According to r2SCAN, BaLaBiCuO5 (P4mm) has a Néel transition temperature of 158 K, a mean-field transition temperature TMF of 320 K, a Weiss constant θ of -237 K, a magnon bandwidth of 308 meV and a speed of the fastest magnons of 120 km/s. At the r2SCAN level, Al1 Cr1 W1 (P3m1) (remark: The state that began with all its spins parallel has lost its moments, and lies 166 meV per spin above this order in r2SCAN, which is far less than parallel spins do in the model. So its spins don't follow the model, and none of these values can be relied on) shows a Néel transition temperature of 1870 K, a mean-field transition temperature TMF of 2350 K, a Weiss constant θ of -372 K, a magnon bandwidth of 945 meV and a speed of the fastest magnons of 260 km/s. According to r2SCAN, Ir1 Mg2 Na3 O6 (C2/m) has a Néel transition temperature of 57 K, a mean-field transition temperature TMF of 97 K, a Weiss constant θ of 66 K, a magnon bandwidth of 59 meV, a speed of the fastest magnons of 7.3 km/s and a magnon velocity (minimum) of 1.6 km/s. At the r2SCAN level, Mo2 O6 W1 (P4₂/mnm) shows a Néel transition temperature of 209 K, a mean-field transition temperature TMF of 530 K, a Weiss constant θ of -698 K, a magnon bandwidth of 81 meV and a speed of the fastest magnons of 31 km/s. At the r2SCAN level, Li4RuSbO6 (C2) shows a Néel transition temperature of 24 K, a mean-field transition temperature TMF of 36 K, a Weiss constant θ of 28 K, a magnon bandwidth of 35 meV, a speed of the fastest magnons of 4.1 km/s and a magnon velocity (minimum) of 1.3 km/s. At the r2SCAN level, Co4 Ru1 Sc5 (P4/mmm) shows a Néel transition temperature of 556 K, a mean-field transition temperature TMF of 693 K and a Weiss constant θ of 418 K. At the r2SCAN level, Sr2YCu2AlO7 (Ima2) shows a Néel transition temperature of 216 K, a mean-field transition temperature TMF of 371 K, a Weiss constant θ of -323 K, a magnon bandwidth of 423 meV and a speed of the fastest magnons of 130 km/s. According to r2SCAN, Cr1 Rh1 V1 (P4/nmm) (remark: The state that began with all its spins parallel has lost its moments, and lies 69 meV per spin above this order in r2SCAN, which is far less than parallel spins do in the model. So its spins don't follow the model, and none of these values can be relied on) has a Néel transition temperature of 1400 K, a mean-field transition temperature TMF of 2580 K, a Weiss constant θ of -3920 K, a magnon bandwidth of 778 meV and a speed of the fastest magnons of 170 km/s. At the r2SCAN level, Ag1 O6 Ti1 W1 (C2/c) shows a Néel transition temperature of 72 K, a mean-field transition temperature TMF of 114 K, a Weiss constant θ of -96 K, a magnon bandwidth of 75 meV, a speed of the fastest magnons of 61 km/s and a magnon velocity (minimum) of 19 km/s. At the r2SCAN level, Ba1 Fe2 O5 Y1 (P4/mmm) shows a Néel transition temperature of 570 K, a mean-field transition temperature TMF of 893 K, a magnon bandwidth of 151 meV, a speed of the fastest magnons of 28 km/s and a magnon velocity (minimum) of 22 km/s. Experiment gives it a Néel temperature of 425 K. According to r²SCAN+U, Ag1 Ca1 F6 Fe1 (P4₂nm) has a Néel transition temperature of 3.4 K, a mean-field transition temperature TMF of 4.9 K, a Weiss constant θ of -7.0 K, a magnon bandwidth of 0.65 meV, a speed of the fastest magnons of 0.33 km/s and a magnon velocity (minimum) of 0.21 km/s. At the r²SCAN+U+rVV10 level, Cl7 Cs1 Ti2 (P2₁/m) shows a Néel transition temperature of 3.2 K, a mean-field transition temperature TMF of 56 K, a Weiss constant θ of -45 K, a magnon bandwidth of 18 meV, a speed of the fastest magnons of 7.2 km/s and a magnon velocity (minimum) of 0.76 km/s. According to r2SCAN, Ca2 Ir1 N2 (I4/mmm) has a Néel transition temperature of 45 K and a mean-field transition temperature TMF of 60 K. At the r²SCAN+U+rVV10 level, Cl3 Co1 Na1 (C2/c) shows a Néel transition temperature of 6.5 K, a mean-field transition temperature TMF of 30 K and a Weiss constant θ of -31 K. At the r²SCAN+U level, Ga1 Ir1 Mn1 O6 (C2/c) shows a Néel transition temperature of 240 K, a mean-field transition temperature TMF of 483 K and a Weiss constant θ of -369 K.